Calculated properties

Q: What does r2SCAN+rVV10 give for Ba1 Mg1 Sb2 (I4/mmm)?
A: The width of the photon-energy range with hyperbolic dispersion is 1.33 eV and the mean imaginary dielectric constant ε₂ due to interband transitions at wavelengths of 800 to 2500 nm is 4.5.

Q: What does DFT-HSE06 give for Ag1 F2 O2 Ta1 (P2_1/m)?
A: The calculated minimum direct band gap is 4.52 eV, the calculated electronic band gap Eg with SOC included is 4.27 eV and the calculated minimum direct band gap with spin-orbit coupling is 4.43 eV.

Q: What does DFT-r2SCAN give for Co12 Si7 Y2 (P-6)?
A: The free-carrier plasma frequency is 1.55 eV, the square root of the mean-square Fermi velocity is 1.39 ×10⁵ m/s, the product of resistivity and mean free path is 32.1 ×10⁻¹⁶ Ω m², the ωp,min is 1.23 eV, the largest principal value of ωp is 2.05 eV and the resistivity scaling figure of merit ρλ for the best axis is 18.8 ×10⁻¹⁶ Ω m².

Q: What does r2SCAN+rVV10 give for Br1 Rb4 Sb1 (C2/c)?
A: The number of electrons in occupied 4p states per Rb atom is 6.0, the band center ε_4p − E_VBM of occupied Rb states is -12.34 eV, the number of electrons in occupied 5s states per Sb atom is 1.8, the band center ε_5s − E_VBM of occupied Sb states is -7.25 eV, the number of electrons in occupied 5p states per Sb atom is 4.7 and the band center ε_5p − E_VBM of occupied Sb states is -0.34 eV.

Q: What does DFT-r2SCAN give for F6 Fr1 Np1 (R-3)?
A: The magnetic moment per atom is 0.25 μB per atom.

Q: What does DFT-r2SCAN give for Ba2 Ga2 Mn1 O6 (R-3m) (under an applied pressure of 5 GPa)?
A: The max. atomic spin moment ms is 2.930 Bohr magnetons.

Task: estimate the DFT-r2SCAN result for Al1 Ir1 Ti6 (Amm2).
Answer: Fermi-level density of states 0.52 per eV per atom

Q: What does r2SCAN shifted to the HSE06 gap with spin–orbit coupling give for C6H18I6N2Pb (P2_1/c)?
A: The calculated absorption onset relative to the band gap is 0.01 eV, the absorption threshold for vertical transitions at α = 10 μm⁻¹ is 2.80 eV, the absorption coefficient at 589 nm from direct transitions is 1.6 per μm and the η_max of an ideal 0.5 μm thick solar cell (direct transitions only) is 20.5 %.

Q: What does DFT-r2SCAN give for Ca3In2(SeO3)6 (R-3c)?
A: The hull distance is 0.0 meV per atom, the E_coh is 4.32 eV atom⁻¹ and the D_calc is 4.22 g/cm³.

Task: estimate the DFT-PBEsol result for the Cu3 Ni1(110) surface (P4/mmm) (film thickness 3.5 Å).
Answer: magnetic moment per atom 0.10 μB per atom

Task: estimate the DFT-r2SCAN result for YAgMo2O8 (silver yttrium molybdate) (C2/m).
Answer: stiffness matrix element C44 15.5 GPa, stiffness matrix element C55 55.9 GPa, stiffness matrix element C66 43.4 GPa, stiffness matrix element C15 12.0 GPa, stiffness matrix element C25 7.6 GPa and stiffness matrix element C35 5.8 GPa

Q: What does DFT-r2SCAN give for a (100)-oriented surface of RuSi (ruthenium monosilicide) (C2/m) (RuSi termination above RuSi)?
A: The surface formation energy is 1.62 J m⁻².

Q: What does DFT-r2SCAN give for NaLi2AuO2 (Pnnm)?
A: The electron m* (∥ b) is 0.41 m0, the c-axis electron effective mass is 0.90 m0 and the electron effective mass along the a axis is 0.98 m0.

Task: estimate the r2SCAN+rVV10 result for amorphous Si0.696C0.109N0.196:H (8 at.% H, mass density 2.535 g cm⁻³) (remark: a learned potential made the glass; this method failed its lab check; its conductivities tend to be low).
Answer: thermal conductivity (Allen-Feldman, 100 K) 0.410 W/(m K), thermal conductivity (Allen-Feldman, 150 K) 0.583 W/(m K), thermal conductivity (Allen-Feldman, 200 K) 0.694 W/(m K), thermal conductivity (Allen-Feldman, 250 K) 0.765 W/(m K), thermal conductivity (Allen-Feldman, 400 K) 0.869 W/(m K) and thermal conductivity (Allen-Feldman, 500 K) 0.899 W/(m K)

Q: What does DFT-PBEsol give for Cd1 S1 Se5 Zn5 (Cm)?
A: The vt (polycrystal) is 2.203 km s⁻¹ and the Debye characteristic temperature from elastic data is 259.6 K.

Task: estimate the PET-OMat-S (machine-learned potential) result for Co3 Mn5 Ni6 (Cm).
Answer: formation energy per atom 0.02 eV atom⁻¹

Q: What does DFT-r2SCAN give for F7 Fr1 La2 (Cmmm)?
A: The NN La–F separation is 2.35 Å and the NN Fr–F separation is 3.28 Å.

Q: What does DD-r2SCANH with spin-orbit coupling give for Mg5Sn3(CN2)2N6 (R-3m)?
A: The calculated energy band gap is 4.04 eV.

Q: What does DFT-r2SCAN give for Cu1 Hf1 Ni4 (F-43m)?
A: The V/N is 12.2 Å³/atom.

Q: What does DFT-r2SCAN give for Ge1 Mg2 Pt4 (P4/mmm)?
A: The D_calc is 13.36 g/cm³, the E_coh is 4.96 eV atom⁻¹ and the DOS at the Fermi level is 0.254 per eV per atom.

Task: estimate the r2SCAN+rVV10 result for K2 Se3 Sn1 (P-1) (at a temperature of 300 K).
Answer: κL along a 0.61 W/(m K), lattice thermal conductivity along [010] 0.59 W/(m K) and c-axis phonon thermal conductivity kph 0.67 W/(m K)

Q: What does r2SCAN+rVV10 give for C14H20N2O3 (C2)?
A: The average Bader charge of C is 0.23 e, the average Bader charge of H is 0.11 e, the average Bader charge of O is -1.10 e and the average Bader charge of N is -1.06 e.

Q: What does DFT (LDA) give for Ag2CdZn3Ga2S8 (P1)?
A: The hole effective mass mh* harmonically averaged over directions is 0.446 m0.

Task: estimate the DFT-HSE06 result for La2CoFeO6 (R-3).
Answer: max. abs. magnetic moment per Fe atom (within atomic spheres) 3.97 Bohr magnetons and max. abs. magnetic moment per Co atom (within atomic spheres) 0.16 Bohr magnetons

Task: estimate the DFT-HSE06 result for the (011) surface of BiCuO3 (Pnma) (ending in half a plane of O over half a plane of Cu, half a plane of O and Bi, from the bulk band edges).
Answer: valence band maximum below the vacuum level 6.98 eV

Task: estimate the r2SCAN+rVV10 and r2SCAN result for claudetite II (arsenic(III) oxide).
Answer: Froehlich coupling parameter of the electron polaron 2.22, Eb (electron polaron) 137 meV, m*_pol (electron) 1.6 m0, dimensionless Fröhlich hole–phonon coupling constant 2.80, polaronic binding energy of a hole 178 meV and hole polaron effective mass 3.0 m0

Q: What does DFT-r2SCAN give for Ni4N (tetranickel nitride) (Pm-3m) (+2.4% (001) biaxial strain) (remark: doubtful)?
A: The lowest optical-branch frequency at the BZ center (negative for an imaginary mode) is 137.7 cm-1.

Q: What does r2SCAN+U give for Mn1 Np1 O5 Sr1 (P-1)?
A: The magnitude of the Mn spin magnetic moment with spin-orbit coupling is 3.93 Bohr magnetons, the magnitude of the Np spin magnetic moment with spin-orbit coupling is 1.09 Bohr magnetons and the total spin magnetic moment with spin-orbit coupling is 5.93 μB per formula unit.

Task: estimate the r2SCAN with hybrid band edges result for amorphous Sc0.9Zr0.1O1.55 deposited on Si (remark: a learned potential made the glass; this method failed its lab check).
Answer: electron barrier from Si into Sc0.9Zr0.1O1.55 1.635 eV and hole barrier from Si into Sc0.9Zr0.1O1.55 3.072 eV

Q: What does r2SCAN+rVV10 with HSE06 band edges give for CoSn2(110)/AlGaN2(010) [wurtzite (10-10)] (remark: this method failed a lab check: a barrier's change between two metals on one substrate)?
A: The electron barrier height is 2.06 eV and the hole barrier height is 2.33 eV.

Q: What does DFT-r2SCAN give for B2 TiPt?
A: The position of the reflectivity dip is 550 nm and the reflectivity at the bottom of the spectral dip is 29 %.

Task: estimate the r2SCAN+rVV10 result for lepidocrocite (ferric oxyhydroxide) (Cmc2_1).
Answer: V/N 9.1 Å³/atom
Experimentally, it has a volume of 9.32 Å³/atom (diffraction).